First-principles data

Calculations on Mg3Pd3Ga2 in Cmcm with r2SCAN yield a wavelength (dip in reflectance) of 440 nm and a reflectance (dip in reflectance) of 47 %.
With r2SCAN+rVV10, we obtain for AgMg2AlTe4 in I-4 a volume of 31.8 Å³/atom.
With HSE06 with spin–orbit coupling, we obtain for electron carriers in NbRuP in Pnma a Seebeck coefficient at 300 K (doping 1e+18 per cm³) of -4 μV/K, a Seebeck coefficient at 300 K (doping 1e+19 per cm³) of -4 μV/K, a Seebeck coefficient at 300 K (doping 1e+20 per cm³) of -4 μV/K and a Seebeck coefficient at 300 K (doping 1e+21 per cm³) of -5 μV/K.
Calculations on the (100) surface of BaCdSbF in P4/nmm (ending in BaCdSbF over BaCdSbF, from the bulk band edges) with r2SCAN+rVV10 yield a surface electron affinity of 2.91 eV.
Calculations on Rh2Sb in P6_3/mmc with MACE-MPA-0 (machine-learned potential) yield a volume of 18.3 Å³/atom. Experimentally, Rh2Sb (Pnma) has a volume of 15.89 Å³/atom (diffraction).
Calculations on C6H12N2S4Sn in C2/c with r2SCAN+rVV10 yield a volume of 11.9 Å³/atom.
With r2SCAN+rVV10, we obtain for Ba2AlSnSe5 in Cmc2_1 a field gradient Vzz (Al) of -1.29 ×10²¹ V/m², a field gradient's asymmetry (Al) of 0.53, a quadrupole coupling size (Al) of 4.57 MHz, a highest NQR line (Al) of 1.31 MHz, a field gradient Vzz (Sn) of -5.19 ×10²¹ V/m² and a field gradient's asymmetry (Sn) of 0.41.
With r2SCAN, we obtain for RuAl3 in Cmcm a mean interband ε2 from 800 to 2500 nm of 18.
With HSE06, we obtain for CaMnPdAs2 in I-4m2 a computed band gap of 0.00 eV.
With PBEsol, we obtain for Mg2La3Sn in Cmmm a density of states within about 0.2 eV of the Fermi level of 0.942 states/eV per atom, a shear modulus (Hill average) of 18.82 GPa, a Young's modulus (Hill average) of 49.12 GPa, a Drude plasma energy (mean over directions) of 2.913 eV, a resistivity times mean free path, ρλ (mean over directions) of 17.77 10⁻¹⁶ Ω m² and a Poisson's ratio (Hill average) of 0.305.
With r2SCAN, we obtain for NdCuMgSe3 in P21/m a mean electron mass of 0.45 m_e.
With r2SCAN+rVV10, we obtain for Dy2S2ICl in Pmm2 an energy of formation of -2.31 eV/atom.